## Mo (molybdenum), ε_[111] = +2%, uniaxial
DFT (PBEsol) results
density of states N(E) averaged over approximately EF ± 0.2 eV: 0.617 states/eV per atom
⟨vF⟩: 8.084 10⁵ m/s
direction-averaged Drude plasma frequency: 8.751 eV
basal-plane Drude plasma energy ħω_p: 8.736 eV
ħω_p,c: 8.782 eV
direction-averaged ρλ: 5.933 10⁻¹⁶ Ω m²
measured: Mo (Im-3m): product of resistivity and mean free path = 7.7 10⁻¹⁶ Ω m² (film, 295 K, by Fuchs' model, Fuchs-Sondheimer fit of resistivity against thickness); unstrained Mo (Im-3m): plasma energy = 7.46 eV (by Drude fit to optical constants), plasma energy = 5.78 eV (from infrared Drude fit, optical)

## D022 TiAl3 in I4/mmm, at 3 GPa
DFT (PBE) results
density of states N(E) averaged over approximately EF ± 0.2 eV: 0.430 states/eV per atom
⟨vF⟩: 4.651 10⁵ m/s

## ζ′-SnAu₅, ε_[0001] = +1.6%, uniaxial
PW91 results
density of states N(E) averaged over approximately EF ± 0.2 eV: 0.237 states/eV per atom

## Al₂RuNb in I4̄m2, tetragonal
r2SCAN+SOC results
density of states N(E) averaged over approximately EF ± 0.2 eV: 0.479 states/eV per atom
⟨vF⟩: 4.103 10⁵ m/s

## InNi₂Sc₂ in P4/mbm, tetragonal
DFT (PBE) results
remark: doubtful
density of states N(E) averaged over approximately EF ± 0.2 eV: 0.620 states/eV per atom

## cubic titanium hydride
DFT (PBE) results
density of states N(E) averaged over approximately EF ± 0.2 eV: 0.588 states/eV per atom
⟨vF⟩: 1.903 10⁵ m/s

## NbWSi₄ in P4/mmm, tetragonal
DFT (PBE) results
density of states N(E) averaged over approximately EF ± 0.2 eV: 0.243 states/eV per atom

## InTaS₂ in P6̄m2, hexagonal
DFT (PBE) results
density of states N(E) averaged over approximately EF ± 0.2 eV: 0.376 states/eV per atom
⟨vF⟩: 4.896 10⁵ m/s

## Cu (copper), pressure: 1.5 GPa
SCAN results
density of states N(E) averaged over approximately EF ± 0.2 eV: 0.284 states/eV per atom
⟨vF⟩: 11.45 10⁵ m/s

## GaSbBP3 in P3m1, on the lattice of GaAlBP3
DFT (PBE) results
density of states N(E) averaged over approximately EF ± 0.2 eV: 0.499 states/eV per atom

## ZrC (zirconium carbide) in Fm3̄m, cubic, fixed TiC cell
DFT (PBEsol) results
density of states N(E) averaged over approximately EF ± 0.2 eV: 0.125 states/eV per atom
direction-averaged Drude plasma frequency: 3.936 eV
direction-averaged ρλ: 22.89 10⁻¹⁶ Ω m²

## Ag₂H in P3̄m1, trigonal
RPBE results
density of states N(E) averaged over approximately EF ± 0.2 eV: 0.134 states/eV per atom

## rock-salt yttrium arsenide in Fm3̄m, cubic
DFT (r2SCAN) results
density of states N(E) averaged over approximately EF ± 0.2 eV: 0.077 states/eV per atom

## MgGe2SnTe5 in P3m1, -1.5% uniaxial strain along [0001], other dimensions held
DFT (LDA) results
density of states N(E) averaged over approximately EF ± 0.2 eV: 0.567 states/eV per atom

## γ-CuTi-type AgZr, pressure: 6 GPa
DFT (LDA) results
density of states N(E) averaged over approximately EF ± 0.2 eV: 0.539 states/eV per atom
⟨vF⟩: 5.185 10⁵ m/s

## fcc Ir in Fm-3m
DFT (PBE) results
density of states N(E) averaged over approximately EF ± 0.2 eV: 0.890 states/eV per atom
⟨vF⟩: 8.091 10⁵ m/s
direction-averaged Drude plasma frequency: 10.70 eV
direction-averaged ρλ: 3.705 10⁻¹⁶ Ω m²
measured: Ir (Fm-3m): product of resistivity and mean free path = 3.8 10⁻¹⁶ Ω m² (film, 295 K, by Fuchs' model, Fuchs-Sondheimer fit of resistivity against thickness)

## FeBr2, sheet, two layers, parallel, Br over a deeper Br
rev-vdW-DF2 results
density of states N(E) averaged over approximately EF ± 0.2 eV: 0.952 states/eV per atom
spin polarisation near the Fermi level: -100 %
maximum atom-resolved spin moment: 3.452 μ_B

## AlRhRuTa in P4mm, tetragonal
DFT (LDA) results
density of states N(E) averaged over approximately EF ± 0.2 eV: 0.602 states/eV per atom
⟨vF⟩: 4.316 10⁵ m/s

## MoTiN in R3m, rhombohedral, fixed TiMoC cell
RPBE results
density of states N(E) averaged over approximately EF ± 0.2 eV: 0.588 states/eV per atom
⟨vF⟩: 3.344 10⁵ m/s

## C40 vanadium disilicide in P6₄22, hexagonal
DFT (PBEsol) results
density of states N(E) averaged over approximately EF ± 0.2 eV: 0.583 states/eV per atom
VRH shear modulus G: 157.5 GPa
Young's modulus (Voigt–Reuss–Hill average): 369.4 GPa
C11: 394.9 GPa
C12: 62.10 GPa
C13: 79.37 GPa
measured: shear modulus = 147.9 GPa (single crystal, Hill average of measured single-crystal elastic constants), Young's modulus = 331 GPa, C11 = 357.8 GPa (experimental value quoted from Chu et al. 1996), C12 = 50.6 GPa (experimental value quoted from Chu et al. 1996), C13 = 68.1 GPa (experimental value quoted from Chu et al. 1996)

## NiAs-type SnAu
RPBE results
density of states N(E) averaged over approximately EF ± 0.2 eV: 0.341 states/eV per atom
⟨vF⟩: 11.35 10⁵ m/s

## Al₂IrRh in P4/mmm, tetragonal, fixed RhNiAl₂ cell
DFT (PBE) results
density of states N(E) averaged over approximately EF ± 0.2 eV: 0.276 states/eV per atom
⟨vF⟩: 4.490 10⁵ m/s

## Ti2RuAl5 in P4/mmm
DFT (r2SCAN) results
density of states N(E) averaged over approximately EF ± 0.2 eV: 0.799 states/eV per atom

## InTi₂N in P6₃/mmc, hexagonal
LDA (VWN) results
density of states N(E) averaged over approximately EF ± 0.2 eV: 0.563 states/eV per atom

## alpha-calcium, (111) in-plane biaxial strain of +2%, no out-of-plane cell relaxation
DFT (r2SCAN) results
density of states N(E) averaged over approximately EF ± 0.2 eV: 1.202 states/eV per atom
⟨vF⟩: 4.808 10⁵ m/s
direction-averaged Drude plasma frequency: 4.748 eV
ħω_p,c: 4.872 eV
direction-averaged ρλ: 12.72 10⁻¹⁶ Ω m²
ρλ figure of merit for basal-plane transport: 13.17 10⁻¹⁶ Ω m²

## alpha-diniobium carbide (100) surface in Pnma, orthorhombic, 5.4 Å slab
DFT (PBEsol) results
density of states N(E) averaged over approximately EF ± 0.2 eV: 0.994 states/eV per atom

## rock-salt ZrN in Fm-3m, +1.2% biaxial strain in the (001) plane
DFT (r2SCAN) results
density of states N(E) averaged over approximately EF ± 0.2 eV: 0.328 states/eV per atom
⟨vF⟩: 10.27 10⁵ m/s
direction-averaged Drude plasma frequency: 8.763 eV
basal-plane Drude plasma energy ħω_p: 8.691 eV
ħω_p,c: 8.905 eV
direction-averaged ρλ: 6.812 10⁻¹⁶ Ω m²
measured: ZrN (Fm-3m): plasma energy = 8.07 eV (film, 295 K, Drude-Lorentz fit to published optical spectra), plasma energy = 8.07 eV (at room temperature, by spectroscopic ellipsometry, on an epitaxial film)

## B2 AuY
DFT (PBEsol) results
density of states N(E) averaged over approximately EF ± 0.2 eV: 0.603 states/eV per atom
⟨vF⟩: 6.094 10⁵ m/s
direction-averaged Drude plasma frequency: 5.376 eV
direction-averaged ρλ: 11.78 10⁻¹⁶ Ω m²

## PdBa₂O₃ in Immm, orthorhombic
DFT (LDA) results
density of states N(E) averaged over approximately EF ± 0.2 eV: 0.151 states/eV per atom

## D022 tantalum trialuminide in I4/mmm, tetragonal
DFT (PBEsol) results
density of states N(E) averaged over approximately EF ± 0.2 eV: 0.157 states/eV per atom
⟨vF⟩: 3.499 10⁵ m/s
VRH shear modulus G: 109.7 GPa
Young's modulus (Voigt–Reuss–Hill average): 260.5 GPa
C11: 259.9 GPa
C12: 102.6 GPa

## Ga₂Li₃ in R3̄m, rhombohedral, +5.4% shear, axes [0001] and [112̄0]
DFT (PBEsol) results
density of states N(E) averaged over approximately EF ± 0.2 eV: 0.183 states/eV per atom
direction-averaged Drude plasma frequency: 5.654 eV
direction-averaged ρλ: 15.18 10⁻¹⁶ Ω m²
elastic strain energy: 3.775 meV atom⁻¹
τ_shear: 1.608 GPa

## Al in Fm-3m
DFT (PBEsol) results
density of states N(E) averaged over approximately EF ± 0.2 eV: 0.391 states/eV per atom
⟨vF⟩: 14.97 10⁵ m/s